We ran PBEsol on ScInN2 [P-4m2] (+1% biaxial strain in the (001) plane) and found that its cell parameter a is 3.529 Å, its unit-cell edge length c is 4.761 Å, its ρ_calc is 5.259 g/cc, its average nearest-neighbour interatomic distance is 2.111 Å, its shortest bond length from In to its first coordination sphere is 2.166 Å and its longest In bond length in the first coordination shell is 2.166 Å. When a Pb_In center (next to 4 As) in In2GaPAs2 [P3m1] (1 in 8) is calculated with PBEsol, the cell parameter a is 4.176 Å, the unit-cell edge length c is 10.30 Å, the ⟨d⟩ from the doped site to its 4 NNs is 2.719 Å and the change in cell volume per atom is 1.714 %. We ran rev-vdW-DF2 on PtPdSe4 [P2_1/c] and found that its cell parameter a is 5.924 Å, its cell parameter along the b axis is 7.792 Å, its unit-cell edge length c is 5.788 Å, its ρ_calc is 7.675 g/cc, its average nearest-neighbour interatomic distance is 2.448 Å and its conventional-cell β is 90.10 °. When NaYSe2 [R-3m] (-2.4% biaxial strain in the (0001) plane) is calculated with PBEsol, the cell parameter a is 3.988 Å, the unit-cell edge length c is 21.08 Å, the ρ_calc is 4.630 g/cc, the average nearest-neighbour interatomic distance is 2.860 Å, the shortest bond length from Se to its first coordination sphere is 2.822 Å and the longest Se bond length in the first coordination shell is 2.973 Å. In the lab, unstrained NaYSe2 (α-NaFeO2 type, R-3m) shows a = 4.118, c = 20.82 Å (hexagonal axes). When ZrTiNb2N4 [I-4m2] is calculated with r2SCAN, the cell parameter a is 4.424 Å, the unit-cell edge length c is 8.819 Å, the ρ_calc is 7.331 g/cc and the average nearest-neighbour interatomic distance is 2.181 Å. We ran PBEsol on Al2PAs [P-4m2] (+4.5% biaxial strain in the (001) plane) and found that its cell parameter a is 4.118 Å, its unit-cell edge length c is 5.297 Å, its ρ_calc is 2.955 g/cc, its average nearest-neighbour interatomic distance is 2.435 Å, its shortest bond length from P to its first coordination sphere is 2.421 Å and its longest P bond length in the first coordination shell is 2.421 Å. When CdCl2-type CdBr2 [R-3m] (at 1 GPa) is calculated with PBE+D3(BJ), the cell parameter a is 3.964 Å, the unit-cell edge length c is 18.37 Å, the ρ_calc is 5.426 g/cc, the average nearest-neighbour interatomic distance is 2.783 Å, the shortest bond length from Br to its first coordination sphere is 2.783 Å and the longest Br bond length in the first coordination shell is 2.783 Å. As measured, CdBr2 (C19, R-3m) at ambient pressure has a density of 5.192 g/cm³. As measured, CdBr2 (R-3m) at ambient pressure has a = 3.95 Å. We ran r2SCAN on Nb2AsP [Cm] (-3% uniaxial strain along [100]) and found that its cell parameter a is 11.73 Å, its cell parameter along the b axis is 3.412 Å, its unit-cell edge length c is 10.29 Å, its ρ_calc is 7.344 g/cc, its average nearest-neighbour interatomic distance is 2.544 Å and its shortest bond length from Nb to its first coordination sphere is 2.493 Å. When hcp Ti (+1.6% biaxial strain in the (0001) plane) is calculated with PBEsol, the cell parameter a is 2.949 Å, the unit-cell edge length c is 4.525 Å, the ρ_calc is 4.665 g/cc, the average nearest-neighbour interatomic distance is 2.832 Å, the shortest bond length from Ti to its first coordination sphere is 2.832 Å and the longest Ti bond length in the first coordination shell is 2.949 Å. Experiment gives unstrained Ti (P63/mmc) a = 2.95, c = 4.686 Å and a density of 4.55 g/cm³ (printed as specific gravity). We ran PBEsol on alpha-Zr2N2S (at 8 GPa) and found that its cell parameter a is 3.550 Å, its unit-cell edge length c is 6.254 Å, its ρ_calc is 5.899 g/cc, its average nearest-neighbour interatomic distance is 2.228 Å, its shortest bond length from Zr to its first coordination sphere is 2.098 Å and its longest Zr bond length in the first coordination shell is 2.153 Å. In the lab, Zr2N2S (P-3m1) at ambient pressure shows a = 3.605, c = 6.421 Å (powder, diffraction). We ran PBEsol on KF [Fm-3m] and found that its cell parameter a is 5.309 Å, its ρ_calc is 2.578 g/cc, its average nearest-neighbour interatomic distance is 2.655 Å, its shortest bond length from F to its first coordination sphere is 2.655 Å and its longest F bond length in the first coordination shell is 2.655 Å. Experiment gives it a = 5.33 Å (sodium chloride structure, 298 K) and a density of 2.48 g/cm³ (carobbiite). We ran r2SCAN on SiGe [P-3m1] (+3.6% uniaxial strain along [0001]) and found that its cell parameter a is 3.891 Å, its unit-cell edge length c is 6.692 Å, its ρ_calc is 3.811 g/cc, its average nearest-neighbour interatomic distance is 2.410 Å, its shortest bond length from Ge to its first coordination sphere is 2.432 Å and its longest Ge bond length in the first coordination shell is 2.476 Å.